1. LuTi2TaO8 (space group I-4m2): DD-r²SCANH calculated direct gap Eg,dir 5.025 eV
2. Mg₃Cd₃Se₂Te₄ (space group P3m1, trigonal): PBEsol+U+SOC calculated direct gap Eg,dir 0.626 eV
3. rhombohedral bismuth ferrite, -2% equibiaxial strain in (112̄0): DFT-HSE06 calculated direct gap Eg,dir 3.447 eV, highest spin moment of any atom 4.056 Bohr magnetons, elastic strain energy 5.629 meV/atom, average of the two in-plane principal stresses (tension taken as positive) -3.644 GPa [experiment: unstrained BiFeO3 (perovskite, R3c): ordered moment = 3.7 μB (for Fe, neutron diffraction)]
4. hafnium oxide (HfO₂) (space group Pca2₁, orthorhombic), +2% biaxial (100) strain at constant perpendicular cell length: DFT-HSE06 calculated direct gap Eg,dir 6.255 eV [experiment: unstrained HfO2 (monoclinic, P21/c): smallest direct gap = 5.61 eV (powder, 300 K, diffuse reflectance)]
5. MgLa₂HfO₆ (space group R3, rhombohedral): DFT-HSE06 calculated direct gap Eg,dir 6.438 eV, orientationally averaged effective hole mass (harmonic average) 1.080 m0
6. Ca6S5 (space group C2/m): DFT-r2SCAN calculated direct gap Eg,dir 0.564 eV
7. RbO2Cl (space group Cmcm): HISS+SOC calculated direct gap Eg,dir 5.627 eV
8. cubic strontium germanate, under 10 GPa: HLE16 calculated direct gap Eg,dir 1.791 eV [experiment: SrGeO3 (cubic perovskite, Pm-3m) at ambient pressure: smallest direct gap = 3.5 eV]
9. PbMg₄Se₂Te₃ (space group I4̄m2, tetragonal): DFT-r2SCAN calculated direct gap Eg,dir 2.011 eV
10. digallium pentatelluride (Ga₂Te₅) (space group I4/m, tetragonal), +1.2% [001] uniaxial strain: DFT-HSE06 calculated direct gap Eg,dir 1.689 eV [experiment: Ga2Te5 (I4/m): smallest direct gap = 1.36 eV (film, optical absorption corrected for scattering)]
11. H₄Hg₂N₂BrCl (space group Pmm2, orthorhombic), +2.4% equibiaxial strain in (001): DD-r²SCANH calculated direct gap Eg,dir 4.521 eV
12. aluminum arsenide (AlAs), +1.5% biaxial (110) strain at constant perpendicular cell length: evGW0@r²SCAN calculated direct gap Eg,dir 2.974 eV [experiment: unstrained AlAs (cubic, F-43m): smallest direct gap = 2.95 eV]
13. Zr₃TiSe₈ (space group Cmmm, orthorhombic), +3% [010] uniaxial strain: sX-LDA calculated direct gap Eg,dir 0.306 eV
14. Y6MoO12 (space group R-3), +3% shear strain between [11-20] and [1-100]: DD-RSH-CAM+SOC calculated direct gap Eg,dir 4.833 eV
15. GaAl₃N₄ (space group C2/m, monoclinic), -3% equibiaxial strain in (001): HSE12 calculated direct gap Eg,dir 5.995 eV [experiment: GaAl3N4 (alloy, P63mc): band gap = 5.2 eV (film, doped, 295 K, photoluminescence)]
16. AlGa₂N₃ (space group Cmc2₁, orthorhombic), -3% [001] uniaxial strain: HSE06@PBE calculated direct gap Eg,dir 4.030 eV [experiment: AlGa2N3 (alloy, P63mc): band gap = 4.09 eV (film, photoluminescence peak)]